Computed values

Crystal  Symmetry  Case  lab value  Theory  Remark  Result
LaAu2GaSi(100) surface  P4/nmm  film thickness 8.7 Å  -  PBEsol  -  vacuum work function 4.21 eV
Ge2H12B2N2  P2_1/c  at 2 GPa  -  evGW0@PBEsol  -  calculated min. direct gap 5.807 eV
Hf5VN6  C2/m  -  -  r2SCAN  -  density of states at the Fermi energy including spin-orbit interaction 0.34 per eV per atom; E_coh (SOC) 7.07 eV/atom
amorphous Si56Li29Y15 oxide  -  -  -  r2SCAN+rVV10  a learned potential made the glass  electronic dielectric constant ε_el 2.60; static dielectric constant (electronic + ionic) 7.63
Cu2HgSiTeS3  Cm  F(S), 4b position, fractional coordinates 0.35, 0.28, 0.21, optimal growth conditions for forming the defect  -  r2SCAN with HSE06 band edges  further charges may be stable  E_form (E_F at midgap) 0.69 eV
Mg4Se2STe  I-42m  -  -  r2SCAN  -  density ρ 3.202 g/cm^3; average distance from each atom to its closest neighbor 2.532 Å; a 6.008 Å; cell length c 11.92 Å; average distance from the Mg site to its 4 nearest neighbors 2.599 Å
BiSBr  P2_1/m  -1.6% (100) biaxial strain  unstrained BiSBr (Pnma): volume 26.00 Å³/atom (diffraction)  SCAN+rVV10  -  volume 30.1 Å3/atom
CoPdNi2  P4/mmm  -  -  PET-OMat-S (machine-learned potential)  -  volume 12.0 Å3/atom
GdThAu2  Pmn2_1  -  -  r2SCAN  -  resistivity–mean free path product along the worst axis 39.8 ×10⁻¹⁶ Ω m²
NaTc12Br25  P-1  -  -  r2SCAN+rVV10  -  elastic constant C24 1.3 GPa; elastic constant C25 1.0 GPa; elastic constant C26 0.6 GPa; elastic constant C34 0.1 GPa; elastic constant C35 1.7 GPa; elastic constant C36 -0.6 GPa
YWO4  C2  -  -  r2SCAN+U  -  constant-volume specific heat capacity at 298 K 0.339 J g⁻¹ K⁻¹
Li3Ir(010) surface  Pnma  -  -  r2SCAN  -  vacuum work function 2.64 eV
AgTiVO5  C2/c  -  -  r2SCAN  -  electron occupation of the 4d subshell per silver atom 9.9; silver 4d band centre (filled states only, valence band top at zero) -1.26 eV; electron occupation of the 3d subshell per titanium atom 1.9; titanium 3d band centre (filled states only, valence band top at zero) -4.07 eV; electron occupation of the 3d subshell per vanadium atom 2.9; vanadium 3d band centre (filled states only, valence band top at zero) -4.47 eV
La3ScMg4  P4/mmm  -  -  r2SCAN  -  elastic constant C11 42.3 GPa; elastic constant C12 30.8 GPa; elastic constant C13 30.9 GPa; elastic constant C33 46.4 GPa; elastic constant C44 34.9 GPa; elastic constant C66 43.5 GPa
ordered SrSe0.25Te0.75  Cmmm  +1.2% [100] uniaxial strain  -  MVS  -  hole eff. mass (directional harmonic avg.) 0.464 m_0
RhPt9Cu2  P4/mmm  -  -  r2SCAN  -  DOS(E_F) 0.91 per eV per atom
Y3Sb2Te  P-3m1  -  -  r2SCAN  -  mean density of states in a window of roughly ±0.2 eV centred on E_F 0.294 states/eV per atom; direction-averaged Drude plasma frequency 3.649 eV; unscreened plasma energy in the basal plane 3.841 eV; c-axis unscreened plasma energy 3.230 eV; product of resistivity and electron mean free path, averaged over directions 27.42 10⁻¹⁶ Ω m²; ρλ figure of merit for basal-plane transport 24.93 10⁻¹⁶ Ω m²
Y4AsBiSb2  Cmmm  -  -  PBEsol  -  frequency of the lowest Γ-point optical mode (negative values denote imaginary frequencies) 63.91 cm-1
CsPuGeSe3  P2_1/m  -  -  HSE06  -  calculated bandgap 1.23 eV
ordered Rb1.5Na0.5S  P-4m2  -  -  PET-OMat-S (machine-learned potential)  without LO-TO splitting  highest-frequency Γ mode without LO–TO splitting 178 cm-1
LaPd4Al6  P-6m2  -  -  r2SCAN  -  electric field gradient (EFG) V_zz at lanthanum nuclei -9.16 ×10²¹ V/m²; η of the EFG at La 0.00; modulus of the lanthanum nuclear quadrupole coupling e²Qq/h 45.6 MHz; La NQR frequency ν_NQR (highest line) 9.77 MHz
PtIrGeSi  Pm  -0.75% biaxial strain in the (010) plane  -  r2SCAN  -  volume 15.2 Å3/atom
ZnBe3Te4  R3m  -  -  r2SCAN+rVV10  -  K_0 58 GPa
ZrTiCSb  P-6m2  -  -  r2SCAN  -  electron occupation of the 4d subshell per zirconium atom 3.1; electron occupation of the 3d subshell per titanium atom 2.8; Ti 3d-band center vs. E_F (occupied states) -2.45 eV; electron occupation of the 2p subshell per carbon atom 3.3; C 2p-band center vs. E_F (occupied states) -3.42 eV; electron occupation of the 5s subshell per antimony atom 1.6